Computed values

Calculations on Rh₂(TeO₃)₃ (Pnma) with HSE06 yield a calculated minimum direct band gap of 2.36 eV.

With r2SCAN, we obtain for Sr2Rh2As2N (C2/m) a real part of the dielectric constant at a wavelength of 633 nm of -1.5 and an ε″(633 nm) of 9.6.

With r²SCAN+U, we obtain for SrVF₆ (P1̄) a net spin moment of 0.12 μB per atom.

Calculations on Sr6Lu2Al4O15 (C2) with r2SCAN yield a hole effective mass m_h* at 6° from the (100) normal of 7.1 m₀, a b-axis hole effective mass of 9.0 m₀ and a hole effective mass m_h* at 6° from [001] of 14 m₀.

With r2SCAN, we obtain for Sn₂O(CN₂) (Pccn) a position of the strongest Raman peak of 157 cm⁻¹, a percent area of the most intense Raman band of 22, an absolute Raman scattering efficiency of the strongest line of 880 ×10⁻⁹ per cm per sr, a sum of the scattering efficiencies of all Raman lines of 4000 ×10⁻⁹ per cm per sr and an average high-frequency dielectric constant ε_∞ of 5.66.

Calculations on Sr₂Zn₃InSn₄ (P4̄m2) with r2SCAN yield an interband ε_2 at 3 eV of 20 and an interband ε_2 at 5 eV of 4.5.

With r2SCAN, we obtain for ThNiIn (P-62m) a superconducting energy gap of 0.036 meV, a superconducting London penetration depth of 80 nm, a ξ of 1500 nm, a phonon-enhanced Sommerfeld coefficient of 5.6 mJ/(K² mol of formula units), a DOS at E_F summed over both spin channels of 0.56 per eV per atom and an unscreened plasma energy ħω_pl of 2.9 eV.

Calculations on Ca2ZnGe3 (Pmm2) with r2SCAN yield an electric field gradient (EFG) V_zz at zinc nuclei of 4.49 ×10²¹ V/m², a zinc electric field gradient (EFG) asymmetry parameter of 0.28, a Zn quadrupolar coupling constant C_Q (absolute value) of 13.3 MHz and a position of the highest-frequency peak in the zinc NQR spectrum of 3.92 MHz.

With r2SCAN, we obtain for Ba₂ZnSe₂F₂ (P4̄m2) a 11 component of the elastic stiffness tensor in Voigt notation of 102 GPa, a 12 component of the elastic stiffness tensor in Voigt notation of 25.7 GPa, a 13 component of the elastic stiffness tensor in Voigt notation of 40.6 GPa, a 33 component of the elastic stiffness tensor in Voigt notation of 63.6 GPa, a 44 component of the elastic stiffness tensor in Voigt notation of 36.0 GPa and a 66 component of the elastic stiffness tensor in Voigt notation of 24.8 GPa.

Calculations on Sc₃MgAu₂ (Pmc2₁) with r2SCAN yield a plasma frequency of 2.32 eV, a Fermi-surface rms average of v_F of 2.55 ×10⁵ m/s, a product of resistivity and mean free path of 25.6 ×10⁻¹⁶ Ω m², a minimum unscreened plasma frequency of 1.66 eV, a largest intraband plasma frequency of 3.17 eV and a resistivity–mean free path product along the best axis of 15.3 ×10⁻¹⁶ Ω m².

With BEEF-vdW, with its ensemble's spread, we obtain for CsCl-type ScRu a formation enthalpy of -0.56 eV/atom. Measurements on it find a formation enthalpy of -89 kJ/mol (powder, direct synthesis calorimetry).

Calculations on TiMnNi2Pt2Al2 (P-4m2) with r2SCAN yield an average volume per atom of 13.7 Å^3/atom.

With HSE06, we obtain for GeP (Cmc2₁) a calculated band gap of 1.41 eV. Experiment gives GeP (C2/m) a band gap of 0.9 eV.

Calculations on V₃S₂Se₄ (P3m1) with PBEsol+DMFT yield a max. long-lived d moment (PM state) of 0.555 μB, a highest instantaneous on-site magnetic moment of the d electrons of 1.860 μB and a quasiparticle mass enhancement of 1.576.

Calculations on α-Ti (P6₃/mmc) (treated as non-magnetic) with r²SCAN+rVV10 yield an average volume per atom of 17.2 Å^3/atom. As measured, Ti (P63/mmc) has a volume of 17.66 Å³/atom (diffraction).

With r2SCAN, we obtain for Nb₆PtSb (Pm3̄) a modulus of rigidity (G) of 64.9 GPa, a Young's modulus (Y) of 174 GPa, a lateral contraction ratio ν of 0.34, a volumetric mass density of 10.2 g/cc and an incompressibility K of 184 GPa.